DFT results

Within HSE06, Rb3NdY2S6 (rubidium neodymium yttrium sulfide) (space group No. 12) (remark: 4f levels left out) is found to have a calculated least direct gap of 3.55 eV.
Ca3YMn3O3(BO3)4 (space group No. 6) was studied in r2SCAN+U, where its calculated least direct gap equals 1.75 eV.
Within HSE06, CsAuSe (cesium gold selenide) (space group No. 63) is found to have a calculated least direct gap of 2.87 eV, a calculated band gap with spin-orbit coupling of 2.48 eV and a calculated least direct gap with spin-orbit coupling of 2.77 eV.
NaCuAl2Se4 (sodium copper aluminum selenide) (space group No. 121) was studied in HSE06, where its calculated least direct gap equals 2.24 eV and its calculated band gap with spin-orbit coupling equals 2.20 eV.
CuAl(PO4)F (space group No. 2) was studied in HSE06, where its calculated least direct gap equals 4.18 eV.
Within HSE06, KSbPo2 (space group C2/c) is found to have a calculated least direct gap of 0.98 eV, a calculated band gap with spin-orbit coupling of 0.50 eV and a calculated least direct gap with spin-orbit coupling of 0.64 eV.
KSbSe2 (space group No. 2) was studied in HSE06, where its calculated least direct gap equals 2.13 eV.
Within HSE06, Ag2S3 (space group Fdd2) is found to have a calculated least direct gap of 1.99 eV.
Within HSE06, RbLa2CoO5 (rubidium lanthanum cobalt oxide) (space group No. 127) is found to have a calculated least direct gap of 3.16 eV.
Within HSE06, SrNdCuS3 (space group Pnma) (remark: 4f levels left out) is found to have a calculated least direct gap of 2.11 eV and a calculated band gap with spin-orbit coupling of 2.10 eV. When it is measured, the band gap is 1.94 eV (powder, diffuse reflectance).
AgBi2SbS5 (space group Cmc21) was studied in HSE06, where its calculated least direct gap equals 1.08 eV, its calculated band gap with spin-orbit coupling equals 0.78 eV and its calculated least direct gap with spin-orbit coupling equals 0.87 eV.
Within r2SCAN+U, Cu2InCrO4 (space group P-3m1) is found to have a calculated least direct gap of 1.76 eV.
K3CmF8 (space group No. 139) was studied in HSE06, where its calculated least direct gap equals 1.16 eV and its calculated band gap with spin-orbit coupling equals 1.18 eV.
Within HSE06, Fr2KCmF6 (space group I4/m) is found to have a calculated least direct gap of 5.65 eV and a calculated band gap with spin-orbit coupling of 4.87 eV.
Within r2SCAN+rVV10, Li3YU2Te6 (lithium yttrium uranium telluride) (space group No. 12) is found to have a calculated least direct gap of 0.29 eV and a calculated band gap with spin-orbit coupling of 0.09 eV.
Cs2ThU3O12 (space group R-3m) was studied in HSE06, where its calculated least direct gap equals 3.83 eV, its calculated band gap with spin-orbit coupling equals 3.39 eV and its calculated least direct gap with spin-orbit coupling equals 3.39 eV.
Within HSE06, Ca3NpO6 (space group R-3) is found to have a calculated least direct gap of 4.40 eV.
Within r2SCAN+U, Ba3Fe2O6 (barium iron oxide) (space group No. 139) is found to have a calculated least direct gap of 2.13 eV.
BaS (barium sulfide) (space group No. 221) was studied in r2SCAN, where its calculated least direct gap equals 1.95 eV. When BaS (NaCl structure, Fm-3m) is measured, the smallest direct gap is 3.94 eV (2 K, at X).
Ba2PtH4 (barium platinum hydride) (space group No. 139) was studied in r2SCAN+rVV10, where its calculated least direct gap equals 2.14 eV.
Rb3Ag(PO4)2 (space group No. 2) was studied in HSE06, where its calculated least direct gap equals 2.26 eV and its calculated band gap with spin-orbit coupling equals 2.16 eV.
Within HSE06, UV3O10 (space group P-1) is found to have a calculated least direct gap of 2.29 eV and a calculated band gap with spin-orbit coupling of 2.29 eV.
BeNi7C32O32 (space group No. 146) was studied in HSE06, where its calculated least direct gap equals 2.15 eV.
In3AsSe6 (space group No. 6) was studied in HSE06, where its calculated least direct gap equals 1.83 eV and its calculated band gap with spin-orbit coupling equals 1.09 eV.
Within r2SCAN+rVV10, CaPb4Se5 (calcium lead selenide) (space group No. 139) is found to have a calculated least direct gap of 0.97 eV and a calculated band gap with spin-orbit coupling of 0.37 eV.
Na3Ba2B6O12F (space group No. 176) was studied in HSE06, where its calculated least direct gap equals 6.58 eV and its calculated band gap with spin-orbit coupling equals 6.44 eV.
Within GW (G₀W₀@r2SCAN), CaMg5Sb4 (calcium magnesium antimonide) (space group No. 164) is found to have a calculated least direct gap of 2.21 eV, a quasiparticle weight at valence top of 0.77, a quasiparticle weight at conduction bottom of 0.78, a calculated band gap with spin-orbit coupling of 1.04 eV and a calculated least direct gap with spin-orbit coupling of 2.16 eV.
Within HSE06, EuO (space group Fm-3m) is found to have a calculated least direct gap of 0.35 eV, a density of 8.30 g/cm³ and an energy above competing phases of -143 meV/atom. Experiment gives EuO (Fm-3m) an optical gap of 1.12 eV (rock salt, 4f-5d absorption edge) and a density of 8.25 g/cm³ (halite, calculated from molar volume).
Li4VBr6F (space group Cm) was studied in r2SCAN+U+rVV10, where its calculated least direct gap equals 1.59 eV.
Within r2SCAN+U, La3PuO8 (lanthanum plutonium oxide) (space group No. 63) is found to have a calculated least direct gap of 2.02 eV and a calculated band gap with spin-orbit coupling of 1.73 eV.
AgCr3O8 (silver chromium oxide) (space group No. 12) was studied in HSE06, where its calculated least direct gap equals 2.39 eV.
Ca2Al2O5 (calcium aluminum oxide) (space group No. 69) was studied in HSE06, where its calculated least direct gap equals 5.16 eV and its calculated band gap with spin-orbit coupling equals 5.16 eV.